Calculated properties

| crystal | symmetry | method | lattice vibrational entropy at 50 K [J/(mol K)] | lattice vibrational entropy at 100 K [J/(mol K)] | lattice vibrational entropy at 200 K [J/(mol K)] | lattice vibrational entropy at 298 K [J/(mol K)] | lattice vibrational entropy at 600 K [J/(mol K)] | lattice vibrational entropy at 1000 K [J/(mol K)] | lab value |
|---|---|---|---|---|---|---|---|---|---|
| C2H13B11KNO | C2/m | r2SCAN+rVV10 | 32 | 78 | 157 | 241 | 505 | 777 | - |
| Bi2In3S7 | Cmc21 | r2SCAN+rVV10 | 79 | 187 | 352 | 461 | 665 | 816 | - |
| InGa3O6 | P-1 | DFT-r2SCAN | 10 | 42 | 116 | 183 | 331 | 451 | - |
| strontium vanadate chlorapatite (V3Sr5O12Cl) | - | DFT-r2SCAN | 50 | 162 | 361 | 512 | 827 | 1082 | - |
| Ni7Si | Fm-3m | DFT-r2SCAN | 8.0 | 47.2 | 138.4 | 207.2 | 339.2 | 439.2 | - |
| Y2CoMnO6 | P21/c | r2SCAN+U | 8 | 37 | 114 | 183 | 335 | 457 | - |
| SrCaCoF7 | Pnma | r2SCAN+U | 22 | 75 | 178 | 259 | 419 | 544 | - |
| Cr(SO4)F | P-1 | r2SCAN+U | 5.6 | 23.8 | 67.9 | 107.8 | 200.9 | 282.1 | - |
| SrSb2F12 | P-1 | r2SCAN+rVV10 | 40 | 120 | 264 | 376 | 608 | 792 | - |
| Sc2RuAl3 | P63/mmc | DFT-r2SCAN | 7.8 | 39.6 | 106.8 | 157.2 | 256.2 | 331.2 | - |
| epsilon-Tm2S3 | - | DFT-r2SCAN | 20.0 | 57.0 | 120.5 | 165.0 | 248.5 | 311.5 | - |
| CuMg14AlO16 | Pmmm | DFT-r2SCAN | 10 | 61 | 259 | 467 | 941 | 1328 | - |
| ordered FeTe0.25Se0.75 | Amm2 | r2SCAN+rVV10 | 9.4 | 25.6 | 52.0 | 70.2 | 104.0 | 129.2 | - |
| CuMnIn4S8 | R3m | DFT-r2SCAN | 49 | 148 | 322 | 445 | 679 | 855 | - |
| WCu6SiS8 | P63mc | DFT-r2SCAN | 50 | 149 | 330 | 464 | 725 | 925 | - |
| CuO | I4/m | DFT-r2SCAN | 2.6 | 10.6 | 27.6 | 42.2 | 73.0 | 97.6 | CuO (monoclinic, C2/c): standard entropy = 43.5 J/(mol K) (298 K) |
| In2S5 | Cc | r2SCAN+rVV10 | 36.4 | 86.8 | 170.1 | 230.3 | 345.8 | 433.3 | - |
| Mn3AgO8 | C2/m | r2SCAN+U | 18 | 62 | 160 | 241 | 419 | 564 | - |
| Tl2SiSe3 | P-1 | r2SCAN+rVV10 | 75.6 | 143.4 | 228.0 | 282.6 | 383.4 | 459.0 | - |
| Pb4CuS2O14H6 | P-1 | DFT-r2SCAN | 84 | 208 | 408 | 564 | 913 | 1210 | - |
| NiHfGe | F-43m | DFT-r2SCAN | 6.3 | 26.4 | 64.5 | 91.5 | 141.9 | 179.7 | - |
| Y3Au3Bi4 | I-43d | r2SCAN+rVV10 | 89 | 213 | 370 | 467 | 639 | 766 | - |
| langasite-type TaFe3Ba3Si2O14 | - | r2SCAN+U | 48 | 150 | 340 | 494 | 833 | 1109 | - |
| orthorhombic PbCsBr3 | - | r2SCAN+rVV10 | 82.0 | 154.0 | 236.0 | 285.0 | 371.5 | 435.0 | - |
| Al2BiTe4 | P4/nnc | r2SCAN+rVV10 | 56.7 | 127.4 | 224.7 | 288.4 | 406.7 | 494.9 | - |
| SmLiO2 | P21/c | DFT-r2SCAN | 4.4 | 18.4 | 50.4 | 79.2 | 140.0 | 189.2 | - |
| Sn2Mg2AsP3 | C2 | r2SCAN+rVV10 | 27.2 | 76.8 | 168.0 | 235.2 | 366.4 | 467.2 | - |
| BiMn(BO3)2 | P-1 | r2SCAN+U | 15 | 48 | 117 | 175 | 308 | 423 | - |
| PtMn3 | P-4m2 | DFT-r2SCAN | 11.2 | 42.4 | 96.0 | 132.4 | 200.0 | 250.4 | - |
| MgZnF4 | Pnc2 | DFT-r2SCAN | 6.0 | 28.2 | 82.8 | 129.0 | 223.8 | 297.6 | - |
| pseudocubic Si3P4 | P-43m | DFT-r2SCAN | 6.3 | 30.1 | 89.6 | 140.7 | 249.9 | 336.0 | - |
| CaNb2O6 | Pbcn | DFT-r2SCAN | 8.1 | 37.8 | 108.0 | 169.2 | 302.4 | 411.3 | standard entropy = 167.3 J/(mol K) (298.15 K, relaxation calorimetry) |